{"compound": "ZnVO3 (zinc vanadium oxide)", "space_group": "Cmcm", "method": "GW (G0W0@r²SCAN)", "theoretical bandgap energy [eV]": 3.07}
{"compound": "Pt3MoSe2Te6", "space_group": "P3m1", "method": "r²SCAN-L", "theoretical bandgap energy [eV]": 0.00}
{"compound": "YbPd2Pt", "space_group": "P4/mmm", "system": "+1.6% biaxial strain in the (001) plane", "method": "r²SCAN+D3(BJ)-ATM", "theoretical bandgap energy [eV]": 0.00}
{"compound": "ordered CuGaSe1.5S0.5", "space_group": "C2", "method": "HSE06", "theoretical bandgap energy [eV]": 1.54, "experiment": "CuGaSe1.5S0.5 (alloy, I-42d): band gap = 1.87 eV (experimental value quoted from Samanta)"}
{"compound": "SiC", "space_group": "P3m1", "system": "+2% biaxial strain in the (11-20) plane", "method": "evGW0@r²SCAN", "theoretical bandgap energy [eV]": 2.55, "experiment": "unstrained SiC (2H, P63mc): band gap = 3.3 eV (indirect)"}
{"compound": "intermetallic Y3TaRu4", "space_group": "P4/mmm", "method": "r2SCAN", "theoretical bandgap energy [eV]": 0.00}
{"compound": "CuFe2P2N5", "space_group": "Cmc21", "method": "r²SCAN+rVV10", "theoretical bandgap energy [eV]": 0.96}
{"compound": "eulytite (Bi4Si3O12)", "method": "HSE06+D3", "theoretical bandgap energy [eV]": 5.42, "experiment": "optical gap = 4.35 eV (single crystal, transmission cut-off wavelength)"}
{"compound": "CrPS3", "space_group": "Pnma", "method": "r²SCAN+rVV10", "theoretical bandgap energy [eV]": 0.64}
{"compound": "Cs4WF10 (cesium tungsten fluoride)", "space_group": "I4", "method": "HSE06", "theoretical bandgap energy [eV]": 3.85}
{"compound": "LaHPo", "space_group": "P-6m2", "method": "HSE06", "theoretical bandgap energy [eV]": 2.24}
{"compound": "Hg3BeS4", "space_group": "Amm2", "method": "HSE06", "theoretical bandgap energy [eV]": 1.21}
{"compound": "Sn2ZrS3Se3", "space_group": "P3m1", "system": "at 1 GPa", "method": "rVV10", "theoretical bandgap energy [eV]": 0.46}
{"compound": "ordered Cd0.75Zn0.25Te", "space_group": "P-43m", "method": "r²SCANh", "theoretical bandgap energy [eV]": 1.79}
{"compound": "Rb2MoOF5", "space_group": "I4mm", "method": "HSE06", "theoretical bandgap energy [eV]": 3.30}
{"compound": "La2PdAl4Ge2 (lanthanum palladium aluminum germanide)", "space_group": "I4/mmm", "method": "r2SCAN", "theoretical bandgap energy [eV]": 0.00}
{"compound": "Rb2MnFeCl6 (rubidium manganese iron chloride)", "space_group": "Immm", "method": "HSE06", "theoretical bandgap energy [eV]": 3.59}
{"compound": "Ag6O(SeO4)2", "space_group": "Fm-3m", "method": "HSE06", "theoretical bandgap energy [eV]": 1.29}
{"compound": "Li2MgH4 (lithium magnesium hydride)", "space_group": "P4122", "method": "r²SCAN+rVV10", "theoretical bandgap energy [eV]": 4.11}
{"compound": "Pb2Sn2S3Se", "space_group": "R3m", "method": "HSE06", "theoretical bandgap energy [eV]": 0.25}
{"compound": "AuAsSe", "space_group": "P21/m", "system": "at 3 GPa", "method": "HSE06", "theoretical bandgap energy [eV]": 0.00}
{"compound": "Sr4Ag2HgCd3V6O24", "space_group": "P1", "method": "HSE06", "theoretical bandgap energy [eV]": 3.53}
{"compound": "Ba(OH)Cl·4H2O", "space_group": "P-1", "method": "HSE06", "theoretical bandgap energy [eV]": 6.41}
{"compound": "ordered Ba0.25Sr0.75", "space_group": "P2/m", "method": "r2SCAN", "theoretical bandgap energy [eV]": 0.00}
{"compound": "ScTiMn4", "space_group": "P4/mmm", "method": "r2SCAN", "remark": "doubtful", "theoretical bandgap energy [eV]": 0.00}
{"compound": "Al2BAs3", "space_group": "Imm2", "system": "+2.25% shear strain between [001] and [100]", "method": "GW (G0W0@r²SCAN)", "theoretical bandgap energy [eV]": 1.47}
{"compound": "RuAl2", "space_group": "Fddd", "system": "(001) surface, 4.4 Å film", "method": "rSCAN", "theoretical bandgap energy [eV]": 0.00, "experiment": "bulk RuAl2 (Fddd): band gap = 0.3 eV (polycrystal, 95% dense, Arrhenius fit of resistivity above 500 K)"}
{"compound": "Mg3TeS2", "space_group": "Cmc21", "method": "HSE06", "theoretical bandgap energy [eV]": 3.76}
{"compound": "Cd3Zn5S5Se3", "space_group": "P3m1", "system": "on the lattice of Mg3Zn5S5Se3", "method": "r²SCAN0", "theoretical bandgap energy [eV]": 3.30}
{"compound": "HgCd4Te5", "space_group": "I-4", "method": "HSE06", "theoretical bandgap energy [eV]": 1.23, "experiment": "HgCd4Te5 (alloy, F-43m): band gap = 1.05 eV (300 K, optical transmission)"}
{"compound": "Mo2Mn2FeCoGa2", "space_group": "P-4m2", "method": "vdW-DF-cx", "theoretical bandgap energy [eV]": 0.00}
{"compound": "SeOF2", "space_group": "P1", "system": "at 1 GPa", "method": "B3LYP", "theoretical bandgap energy [eV]": 5.31}